- NiSi (Pnma, 8 atoms per cell, powder X-ray diffraction): cell volume V (measured) 97.17 Å³, or 12.15 Å³ per atom
- FeH4C4O6 (R-3, hexagonal axes, 135 atoms per cell, 298 K, diffraction): cell volume V (measured) 1644 Å³, or 12.18 Å³ per atom
- CuSO4 (Pnma, 24 atoms per cell, 100 K, diffraction): cell volume V (measured) 270.6 Å³, or 11.27 Å³ per atom
- SrFe4As12 (Im-3, 34 atoms per cell, polycrystal, powder X-ray diffraction): cell volume V (measured) 582.4 Å³, or 17.13 Å³ per atom
- NiRh2S4 (spinel, Fd-3m, 56 atoms per cell, impure sample): cell volume V (measured) 895.8 Å³, or 16.00 Å³ per atom
- Se (R-3, hexagonal axes, 18 atoms per cell, diffraction): cell volume V (measured) 495.2 Å³, or 27.51 Å³ per atom
- CrB (Cmcm, 8 atoms per cell, diffraction): cell volume V (measured) 68.4 Å³, or 8.55 Å³ per atom
- PbMo6Se8 (rhombohedral, R-3, Z = 3, hexagonal axes): cell volume V (measured) 945 Å³, or 21.00 Å³ per atom